DFT results

With r²SCAN, we obtain for In substituting for Ni (In_{Ni}) in NiO (nickel oxide) (space group Fm-3m) (1 in 16) (remark: not the ground state; doubtful: two programs disagree under PBEsol) a density of states within about 0.4 eV of the Fermi energy of 0.218 states/eV per atom, a net spin magnetisation per cell of 29 Bohr magnetons and a maximum local spin moment of 1.645 Bohr magnetons.
Calculations on Ba4 Pd3 Pt1 (space group Pmm2) with r²SCAN yield a shortest Pd–Pd bond length of 2.83 angstrom, a Pd–Pt nearest-neighbor distance of 2.88 angstrom, a Ba–Pd nearest-neighbor distance of 3.28 angstrom and a Ba–Pt nearest-neighbor distance of 3.29 angstrom.
Calculations on an As2 Bi2 Cs5 In2 Rb1(001) slab (space group C2/m) with r2SCAN+rVV10 yield a γ_surf of 0.2 J m-2.
With r²SCAN, we obtain for Ca1 S8 Si2 Y2 (space group Cc) a bulk elastic modulus of 46 GPa.
Calculations on C22H20N2O3 (space group P1) with r2SCAN+rVV10 shifted to the HSE06 gap yield an E_onset (direct absorption, α = 1/μm) of 3.16 eV, a calculated offset of the absorption onset above the band gap of 0.00 eV, an E_onset (direct absorption, α = 10/μm) of 4.82 eV, a coefficient of direct absorption for 589 nm light of 0.00 per μm and an ideal PCE at 0.5 μm absorber thickness (direct transitions only) of 0.6 %.
With r2SCAN and r2SCAN+rVV10, we obtain for CaIn2Te4 (space group Cccm) a largest ωLO among the polar modes of 190 cm⁻¹.
Calculations on Be1 O5 Si2 (space group Pmmn) with HSE yield a formation energy per atom of -2.6 eV atom⁻¹.
Calculations on CB electrons in GeS2 (germanium disulfide) (space group P42/nmc) with r2SCAN+SOC yield a S at carrier concentration 1e+18 cm⁻³ and T = 300 K of -316 μV K⁻¹, a S at carrier concentration 1e+19 cm⁻³ and T = 300 K of -139 μV K⁻¹, a S at carrier concentration 1e+20 cm⁻³ and T = 300 K of -54 μV K⁻¹ and a S at carrier concentration 1e+21 cm⁻³ and T = 300 K of -56 μV K⁻¹.
With LDA, we obtain for Ni2 Pd1 S4 (space group Cmmm) (at 12 GPa) a density of states within about 0.2 eV of the Fermi energy of 0.583 states/eV per atom.
Calculations on Ag2 Be1 S4 Sn1 (space group I-4) with r2SCAN+SOC yield an intrinsic thermopower at 900 K of -579 μV K⁻¹.
With r²SCAN, we obtain for Co3 Ga1 Ge2 (space group P6/mmm) a DOS at the Fermi level of 0.34 per eV per atom.
With r2SCAN+U, we obtain for the (11-20) surface of La2FeAlO6 (space group R-3) (ending in O over O and O, from the bulk band edges) a conduction band minimum below the vacuum level of 3.5 eV.
With a dielectric-dependent hybrid+SOC, we obtain for the lead metastannate–Pb0.5Ca0.5HfO3 heterointerface, pseudomorphic on PbSnO3(001) (remark: this method failed a lab check: barrier for electrons) an Ec(Ca0.5Pb0.5HfO3) - Ec(PbSnO3) of 1.841 eV.
With r2SCAN+rVV10, we obtain for AgGaSe2 (silver gallium selenide) (space group Pmn21) a cell volume per atom of 25 Å³ per atom. Experiment gives AgGaSe2 (I-42d) a volume of 24.26 Å³/atom (diffraction).
With r²SCAN, we obtain for Al3 Au1 La2 Pd4 (space group P-4m2) a per-atom electron population of the occupied La(5d) states of 2.0, a mean energy of the filled lanthanum 5d states measured from the Fermi level of -2.52 eV, a per-atom electron population of the occupied La(4f) states of 0.2, a mean energy of the filled lanthanum 4f states measured from the Fermi level of -2.00 eV, a per-atom electron population of the occupied Pd(4d) states of 9.3 and a mean energy of the filled palladium 4d states measured from the Fermi level of -3.51 eV.
Calculations on Al2 Ca1 Ir2 (space group P4/nmm) with r²SCAN yield an average partial charge on calcium by Bader partitioning of 1.44 e, an average partial charge on iridium by Bader partitioning of -2.68 e and an average partial charge on aluminum by Bader partitioning of 1.95 e.
With r2SCAN+rVV10, we obtain for amorphous Sn0.72Si0.28O2 (remark: a learned potential made the glass) a mass density ρm of 5.17 g cm⁻³.
Calculations on interstitial O (O_{i}) in Y2Si2O7 (yttrium disilicate) (space group P21/m) (in the growth that favours it most) with r2SCAN with HSE06 band edges yield a formation energy for EF in the middle of the band gap of 0.38 eV.
Calculations on Al1 Au1 La2 Se5 (space group Cmc21) with r2SCAN+rVV10 yield an E_above_hull of 80 meV atom⁻¹, a crystal binding energy relative to isolated atoms of 4.83 eV atom⁻¹, a crystallographic density Dx of 6.65 g cm⁻³ and a spin-orbit-corrected formation energy per atom of -1.541 eV atom⁻¹.
With r²SCAN, we obtain for Cs1 Ir3 Te8 (space group P-1) a bulk elastic modulus of 27 GPa.
Calculations on In substituting for Sn in CdSnS2 (space group P4/mmm) (1 in 8) with r2SCAN+rVV10 yield a cell parameter a of 3.955 angstrom, a cell length c of 5.577 angstrom, a ⟨dNN⟩ (dopant site, 6-fold coordination) of 2.740 angstrom and a change in average atomic volume of -0.551 %.
With r²SCAN, we obtain for B4 Mo3 O15 (space group Pm) a formation energy per atom of -2.3 eV atom⁻¹.
Calculations on Cs2 La1 Se4 U1 (space group P2/m) with r2SCAN+rVV10 yield a calculated bandgap of 0.2 eV.
Calculations on CrNiP (space group P-62m) with r²SCAN yield an electric field gradient Vzz at Cr of 1.01 ×10²¹ V/m², a (Vxx − Vyy)/Vzz at the Cr site of 0.46, a Cr quadrupolar coupling constant CQ (absolute value) of 3.67 MHz, a highest Cr NQR frequency of 1.90 MHz, an electric field gradient Vzz at Ni of 1.21 ×10²¹ V/m² and a (Vxx − Vyy)/Vzz at the Ni site of 0.21.